Simulation summary

Formula	Space group	Case	Method	Remark	Result	measured
Ca3Fe3(AsO4)4	P21/c	-	DFT-HSE06	-	computed band gap 3.1 eV	-
Y4NiTe3	#65	-	r2SCAN+rVV10	-	computed band gap with spin-orbit coupling 0.00 eV	-
ordered Mg0.8Zn0.2Se	#160	H interstitial (H_{i}), in the growth that favours it most	r2SCAN+rVV10 with HSE06 band edges	-	formation energy with Fermi level at valence band top (charge +1) 0.59 eV; formation energy with Fermi level at valence band top (charge 0) 2.71 eV; formation energy with Fermi level at valence band top (charge -1) 3.79 eV	-
ScMgAgIn	#216	-	DFT-r2SCAN	-	electrons per atom (filled shells, In 5p) 3.2; band centre from the Fermi level (filled shells, In 5p) -2.56 eV	-
LaCoHf2N4	#63	-	DFT-r2SCAN	-	elastic constant (C44) 97.6 GPa; elastic constant (C55) 106 GPa; elastic constant (C66) 113 GPa	-
BaMg2Sb2	P-3m1	at 300 K	r2SCAN+rVV10	-	lattice thermal conductivity (a) 7.7 W/(m K); lattice thermal conductivity (b) 7.7 W/(m K); lattice thermal conductivity (c) 7.0 W/(m K)	-
monoclinic HfO2	P21/c	N on O's site next to Si on Hf's site	DFT-r2SCAN	some electrons of N_O–Si_Hf(-3) may be the host's own; some electrons of Si_Hf(-2) may be the host's own	binding energy (positive if they attract) (N_O(-1) + Si_Hf(-2) → N_O–Si_Hf(-3)) -0.64 eV	-
Hf3MoGa2	#10	-	DFT-HSE06	-	computed band gap 0.0 eV	-
Sr2CuSb2O8	#12	-	DFT-r2SCAN	-	volume 17 Å³/atom	-
SrAgAu2In	#119	-	DFT-r2SCAN	-	permittivity at 633 nm (ε1) -16; permittivity at 633 nm (ε2) 12	-
Mg5CdS6	#12	substitutional Li on the Mg site (Li_{Mg}), site 4g at 0 0.33 0, in the growth that favours it most	r2SCAN with HSE06 band edges	further charges may be stable	formation energy with Fermi level in mid gap -0.30 eV	-
Mg2NiO3	#12	-	r2SCAN+U	-	elastic constant (C11) 355 GPa; elastic constant (C12) 97.9 GPa; elastic constant (C13) 92.4 GPa; elastic constant (C22) 355 GPa; elastic constant (C23) 92.5 GPa; elastic constant (C33) 355 GPa	-
LaSiO3F	#190	at 600 K	DFT-r2SCAN	-	median free path (heat carriers) 6.3 nm; median speed (heat carriers) 2.7 km/s; median lifetime (heat carriers) 2.7 ps	-
SrCuSb	P63/mmc	La on Sr's site, in the growth that favours it most	r2SCAN+rVV10 with HSE06 band edges	-	formation energy with Fermi level at valence band top (charge +1) 0.58 eV	-
LiAc3Cr2O9	#5	-	r2SCAN+U	Some of its fitted couplings may be false, so none of these values can be relied on	Neel temperature 55 K; mean field temperature 78 K; Curie Weiss temperature -7.0 K; magnon bandwidth 32 meV; fastest magnon speed 7.5 km/s; slowest magnon speed 4.5 km/s	-
Pb0.633Cu0.367S	#225	random alloy	r2SCAN+rVV10	The cell didn't keep the structure that is given, since its atoms moved up to 2.2 Å from their sites and it was strained by 5%, so its values are those of a distorted form	mean sizes of spin moments in atomic spheres (Cu) 0.11 μB	-
Zr3Ru4Sb	R-3m	(10-11) surface, ending in half a plane of Sb over Ru	DFT-r2SCAN	-	tensile surface stress averaged over directions 2.3 N/m	-
SrCa2Se3	#71	-	r2SCAN+rVV10	without LO-TO splitting	highest zone-center phonon frequency 208 cm-1	-
alpha-Cs2MoO4	Pnma	-	DFT-r2SCAN	-	electron density of states mass 9.6 m_e; effective density of conduction states at 300 K 7.5e+20 per cm³; distance to the next conduction band 0.00 eV; hole mass 14 m_e; hole density of states mass 18 m_e; effective density of valence states at 300 K 1.9e+21 per cm³	-
C16H12N2S2	#11	-	r2SCAN+rVV10	-	bulk over shear modulus 2.10; longitudinal sound speed 3.94 km/s; transverse sound speed 2.13 km/s; mean sound speed 2.37 km/s; Debye temperature 332 K; minimum lattice thermal conductivity 1.0 W/(m K)	-
ZrIr6Zn5	#65	-	DFT-r2SCAN	-	states at the Fermi level 0.38 per eV per atom	-
SrGe7P12	#148	-	DFT-r2SCAN	-	shear modulus 35.4 GPa; Young's modulus 85.7 GPa; Poisson ratio 0.21; density 3.74 g/cm³; hydrostatic bulk modulus 49.1 GPa; universal anisotropy index 0.37	-
ZnAlBiTe	P3m1	-	r2SCAN+rVV10	-	bulk modulus 48 GPa	-
CsYCuCl5	#15	-	r2SCAN+rVV10	-	mean electron effective mass 1.00 m_e	-
iron metagermanate clinopyroxene	-	-	r2SCAN+U	-	volume 11 Å³/atom	volume 11.40 Å³/atom (diffraction)
Sr2PdZn4Ge3	#115	-	DFT-r2SCAN	-	mean interband ε2 from 800 to 2500 nm 20	-
V3GaC2	#194	-	DFT-r2SCAN	-	bulk modulus 216 GPa	-
hafnium tritelluride	#63	-	DFT-r2SCAN	-	density of states within about 0.2 eV of the Fermi level 0.251 states/eV per atom	-
lithium tetrachloroaurate	#15	-	r2SCAN shifted to the HSE06 gap	-	refractive index at 589 nm (nearly perpendicular to the ab plane) 2.03; refractive index at 589 nm (along b) 2.08; refractive index at 589 nm (at 3° from a) 2.17	-
TlAg2F6	P21/c	-	DFT-r2SCAN	-	resistivity times mean free path along worst axis 693 ×10⁻¹⁶ Ω m²; spin polarisation of current -100 %	-
AcUPu2O8	#47	-	DFT-r2SCAN	-	formation energy -3.6 eV/atom	-
chalcopyrite CuBSe2	I-42d	-	HSE06 with spin-orbit coupling where it matters, averaged at 300 K, over all directions	-	mean hole mass in HSE06 0.53 mₑ	-